Crystal, Space group, lab value, Method, Result
ErBi2O4Br, P4/mmm, -, r²SCAN, vibrational entropy at 50 K 28.8 J/(mol K); vibrational entropy at 100 K 80.0 J/(mol K); vibrational entropy at 200 K 164.8 J/(mol K); vibrational entropy at 298 K 228.8 J/(mol K); vibrational entropy at 600 K 356.0 J/(mol K); vibrational entropy at 1000 K 455.2 J/(mol K)
SrPd₂P₂, #139, -, r²SCAN, constant-volume heat capacity at 50 K 43.5 J/(mol K); constant-volume heat capacity at 100 K 81.5 J/(mol K); constant-volume heat capacity at 200 K 109.0 J/(mol K); constant-volume heat capacity at 298 K 117.0 J/(mol K); constant-volume heat capacity at 600 K 122.5 J/(mol K); constant-volume heat capacity at 1000 K 124.0 J/(mol K)
PrY₃S₆, #11, -, r²SCAN, vibrational entropy at 50 K 25 J/(mol K); vibrational entropy at 100 K 91 J/(mol K); vibrational entropy at 200 K 214 J/(mol K); vibrational entropy at 298 K 302 J/(mol K); vibrational entropy at 600 K 469 J/(mol K); vibrational entropy at 1000 K 595 J/(mol K)
iridium (Ir), #166, "Ir (Fm-3m): cohesive energy = 665 kJ/mol (atomisation enthalpy); Ir (fcc, Fm-3m): Sommerfeld coefficient = 3.1 mJ/(mol K²), density = 22420 kg/m³ (290 K)", r²SCAN, convex hull distance ΔE_hull 57 meV per atom; E_coh per atom 7.07 eV atom⁻¹; Fermi-level density of states 1.01 per eV per atom; unrenormalized Sommerfeld coefficient γ0 2.38 mJ/(mol K²); density 22.41 g/cc; formation energy E_f calculated with spin–orbit coupling (SOC) 0.056 eV atom⁻¹
Nd₄Sb₃, #220, -, r2SCAN+rVV10, vibrational entropy at 50 K 52.5 J/(mol K); vibrational entropy at 100 K 136.5 J/(mol K); vibrational entropy at 200 K 245.0 J/(mol K); vibrational entropy at 298 K 312.9 J/(mol K); vibrational entropy at 600 K 433.3 J/(mol K); vibrational entropy at 1000 K 522.2 J/(mol K)
Rb₆OBr₄, #167, -, r2SCAN+rVV10, vibrational entropy at 50 K 123 J/(mol K); vibrational entropy at 100 K 266 J/(mol K); vibrational entropy at 200 K 439 J/(mol K); vibrational entropy at 298 K 544 J/(mol K); vibrational entropy at 600 K 735 J/(mol K); vibrational entropy at 1000 K 874 J/(mol K)
HfAu₄, #62, -, r²SCAN, convex hull distance ΔE_hull 0.0 meV per atom; E_coh per atom 4.44 eV atom⁻¹; Fermi-level density of states 0.31 per eV per atom; unrenormalized Sommerfeld coefficient γ0 3.70 mJ/(mol K²); density 17.99 g/cc; formation energy E_f calculated with spin–orbit coupling (SOC) -0.455 eV atom⁻¹
eta-MgZn₂, #194, -, r²SCAN, heat capacity per unit mass at 300 K 0.478 J/(g K); electronic heat capacity 0.3 J/(mol K)
ZrRh₂Pd, #123, -, r²SCAN, convex hull distance ΔE_hull 43 meV per atom; E_coh per atom 5.90 eV atom⁻¹; Fermi-level density of states 0.91 per eV per atom; unrenormalized Sommerfeld coefficient γ0 8.56 mJ/(mol K²); density 10.86 g/cc
tungsten diboride (WB2), #59, "WB2 (P63/mmc): linear thermal expansion coefficient = 4.2 10⁻⁶/K (along c, 300 K, high-temperature X-ray powder diffraction)", r²SCAN, min. optical phonon freq. at Γ (imag. as negative) 170.0 cm^-1; average linear thermal expansion coefficient at 300 K 4.019 ppm/°C; thermodynamic Grüneisen parameter γth at 300 K 1.381; Cp at 300 K 48.15 J/(mol K); entropy at 298.15 K 40.80 J/(mol K)
Hf2PdCu3Al2, P-4m2, -, r²SCAN, convex hull distance ΔE_hull 16 meV per atom; E_coh per atom 4.95 eV atom⁻¹; Fermi-level density of states 0.23 per eV per atom; unrenormalized Sommerfeld coefficient γ0 4.24 mJ/(mol K²); density 9.75 g/cc; formation energy E_f calculated with spin–orbit coupling (SOC) -0.484 eV atom⁻¹
RhPt₂Ga₂, #164, -, r²SCAN, convex hull distance ΔE_hull 32 meV per atom; E_coh per atom 5.10 eV atom⁻¹; Fermi-level density of states 0.19 per eV per atom; unrenormalized Sommerfeld coefficient γ0 2.25 mJ/(mol K²); density 13.63 g/cc; formation energy E_f calculated with spin–orbit coupling (SOC) -0.577 eV atom⁻¹